Laboratory data

Q: What formation enthalpy has been measured for Tl3AgTe2 (P21/c, at 298 K, by electromotive force measurements)?
A: -149 kJ/mol.

Q: What formation enthalpy has been measured for C14H10 (P21/c, 298.15 K)?
A: 128 kJ/mol.

Task: give the experimental result for ReO3 (Pm-3m, 298 K).
Answer: formation enthalpy -589 kJ/mol

Task: give the experimental result for Be2C (Fm-3m, at 298 K, by solution calorimetry).
Answer: formation enthalpy -117 kJ/mol

Task: give the experimental result for CuInS2 (I-42d).
Answer: formation enthalpy -222 kJ/mol

Q: What formation enthalpy has been measured for FeSe2 (Pnnm, powder, 298.15 K)?
A: -109 kJ/mol.